DFT results

AlNdBa2O5 [P2_1] / DFT (r2SCAN) / electron Fröhlich parameter αe 2.83 / electron polaron binding energy 144 meV / polaronic electron mass 0.96 mₑ / effective LO phonon energy ħω_LO 49 meV
In4Te3 [Pnnm], electron transport / HSE06 + spin-orbit coupling / Seebeck coefficient α for a doping density of 1e+18/cm³ at 300 K -273 μV K⁻¹ / Seebeck coefficient α for a doping density of 1e+19/cm³ at 300 K -108 μV K⁻¹ / Seebeck coefficient α for a doping density of 1e+20/cm³ at 300 K -90 μV K⁻¹ / Seebeck coefficient α for a doping density of 1e+21/cm³ at 300 K -28 μV K⁻¹
Sn7CuZr10 [P-31m] / DFT (r2SCAN) / zirconium 4d occupation number per atom 3.2 / EF-referenced center of mass of the occupied Zr 4d partial DOS -1.65 eV / copper 3d occupation number per atom 9.7 / EF-referenced center of mass of the occupied Cu 3d partial DOS -3.23 eV / tin 5s occupation number per atom 1.3 / EF-referenced center of mass of the occupied Sn 5s partial DOS -7.75 eV
PuNpTe6 [Amm2] / r²SCAN+rVV10 / on-site magnetic moment m_Np 3.80 μ_B / on-site magnetic moment m_Pu 4.94 μ_B
In2Ir2Sr [P2_1/m] / DFT (r2SCAN) / bare Drude plasma energy 3.46 eV / lowest unscreened intraband plasma energy over electric-field directions 2.48 eV / energy of the lowest plasmon mode 12.13 eV / plasmonic quality factor −ε1/ε2 at 633 nm 0.37 / solar-weighted absorptance of an optically thick sample 40 % / visible light transmittance of a 10 nm film 26 %
Bi2SrSe4 [Cmcm] / r²SCAN+rVV10 / electron effective mass along [100] 0.12 mₑ / effective electron mass in the b direction 0.24 mₑ / electron effective mass along the c axis 0.61 mₑ
PaRbS3 [Pm-3m], H_i, in the growth that favours it most / r²SCAN+rVV10 with HSE06 band edges / defect formation energy at the valence band maximum (q = +1) 0.18 eV / defect formation energy at the valence band maximum (q = 0) 1.79 eV / defect formation energy at the valence band maximum (q = -1) 3.43 eV
NpMnMg2O8 [Cmmm] / DFT (r2SCAN) / calculated smallest direct gap 0.50 eV / calculated band gap including spin-orbit coupling 0.45 eV
Cu(001)/MoB(110) stack / r²SCAN+rVV10 / interfacial work of separation 3.35 J m⁻² / work of adhesion (capped at twice the metal surface energy) 3.35 J m⁻² / equilibrium wetting angle θeq 49 ° / interfacial spacing d 1.43 Å
Y8CSe3S4 [R-3m] / DFT (r2SCAN) / worst-axis resistivity scaling figure of merit ρ0 × λ 24.0 ×10⁻¹⁶ Ω m²
YbLiP4O12 [C2/c] / DFT (r2SCAN) / atomic volume 12.1 Å^3/atom [observed: volume = 12.15 Å³/atom (293 K, diffraction)]
Cd4HgSSe4 [R3m] / HSE12s (remark: without LO-TO splitting) / ω_max(Γ) 279 1/cm
FePS [P2_1/c], Br_S / r²SCAN with HSE06 band edges / E_ZPL (hole capture, initial charge 0) 0.78 eV / E_rel (h⁺ capture at q = 0) 0.17 eV / avg. phonon energy (h⁺ capture at q = 0) 40 meV / lower limit of the Huang-Rhys parameter for hole capture at q = 0 4.3 / classical NMP hole-capture barrier (initial charge state 0) 0.53 eV / free-to-bound emission peak (radiative hole capture, initial q = 0) 0.60 eV
NbTaCu6S8 [P-4m2] / r²SCAN + spin-orbit coupling / intrinsic charge-carrier density (ni, 900 K) 3.2e+15 per cm³
WLu6S12 [R-3] / DFT (PBEsol) / effective mass of electrons 0.63 mₑ
Y2CrZnAs2O2 [P-4m2] / DFT (r2SCAN) / yttrium 4d occupation number per atom 1.4 / EF-referenced center of mass of the occupied Y 4d partial DOS -4.70 eV / chromium 3d occupation number per atom 5.0 / EF-referenced center of mass of the occupied Cr 3d partial DOS -2.09 eV / zinc 3d occupation number per atom 10 / EF-referenced center of mass of the occupied Zn 3d partial DOS -7.77 eV
amorphous Si61La39 oxide / r²SCAN+rVV10 (remark: a learned potential made the glass) / glass-limit thermal conductivity at 300 K from Cahill's formula 0.89 W/(m K) / high-temperature k_min from the Cahill model 0.98 W/(m K) / compressional wave velocity 4.93 km/s / S-wave velocity 2.70 km/s
ZrOS [P213], Al on Zr's site / r²SCAN with HSE06 band edges (remark: further charges may be stable) / number of unpaired electrons per defect of charge 0 1 / number of unpaired electrons per defect of charge -1 0.00
SbP5 [P2_1/m] / DFT (r2SCAN) / L* 76 / CIE a* 0.00 / CIELAB b* (+ yellow, − blue) 1 / C* (CIELAB color) 1
SnGe4Pb [P3m1] / DFT (r2SCAN) / density of electronic states g(E) within roughly 0.2 eV on either side of the Fermi level 0.095 states/eV per atom
CrB4 [Pnnm], at 300 K / DFT (r2SCAN) / percentage ratio of third-order to harmonic forces under classical thermal sampling 13 / Γ_4ph as a percentage of Γ_total for heat-carrying phonons 3 / tunnelling contribution as a percentage of thermal conductivity 0.00
NbCo [R-3m] / DFT (r2SCAN) / niobium 4d occupation number per atom 4.3 / EF-referenced center of mass of the occupied Nb 4d partial DOS -2.32 eV / cobalt 3d occupation number per atom 7.7 / EF-referenced center of mass of the occupied Co 3d partial DOS -2.40 eV
Pt2ZrGa [Fm-3m] / DFT (r2SCAN) / real permittivity ε′ at 633 nm -0.78 / imaginary permittivity ε″ at 633 nm 9.0
V(110)/TiO2-terminated SrTiO3(001) stack / r²SCAN+rVV10 / interfacial spacing d 1.25 Å
CoCuF4 [Cmmm] / hybrid DFT (HSE06) / max abs(m) in Co atomic spheres 2.63 μ_B / max abs(m) in Cu atomic spheres 0.83 μ_B
orthorhombic perovskite TiCaO3 (121) / DFT (r2SCAN) / surface energy σ 1.17 J m⁻²
Cu3Au-type Ni3Pt, +1% biaxial strain in the (110) plane / MGGAC / magnetic moment 0.72 Bohr magnetons per atom [observed: unstrained Ni3Pt (Cu3Au type (L1_2), ordered, Pm-3m): saturation moment per atom = 0.38 μB (annealed, ordered; extrapolated to 0 K)]
Ca5Se4S [Immm] / r²SCAN+rVV10 / root mean square displacement (RMSD) of Ca along the crystallographic a axis at 298 K 0.092 Å / rms displacement of Ca along the b axis at 298 K 0.094 Å / rms displacement of Ca along c at 298 K 0.093 Å / root mean square displacement (RMSD) of Se along the crystallographic a axis at 298 K 0.088 Å / rms displacement of Se along the b axis at 298 K 0.086 Å / rms displacement of Se along c at 298 K 0.088 Å
Ga3Zn2Ag [Fddd] / DFT (r2SCAN) / real permittivity ε′ at 633 nm -23 / imaginary permittivity ε″ at 633 nm 32
AlHfIr2 [P4/mmm] / DFT (r2SCAN) / spectral reflectance R(λ) at 450 nm 42 % / spectral reflectance R(λ) at 550 nm 43 % / spectral reflectance R(λ) at 633 nm 49 % / spectral reflectance R(λ) at 650 nm 50 %
InNi4Sr2As3 [P-4m2] / DFT (r2SCAN) / L* 73 / CIE a* 2 / CIELAB b* (+ yellow, − blue) 19 / C* (CIELAB color) 19
AlY3S6 [Cmc2_1] / DFT (r2SCAN) / density of states effective mass for electrons 1.3 mₑ / effective conduction band density of states (300 K) 3.5e+19 per cm³ / energy of the next conduction band above the lowest one 0.54 eV / effective mass of holes 1.7 mₑ / hole DOS effective mass 5.1 mₑ / effective density of states for holes at T = 300 K 2.9e+20 per cm³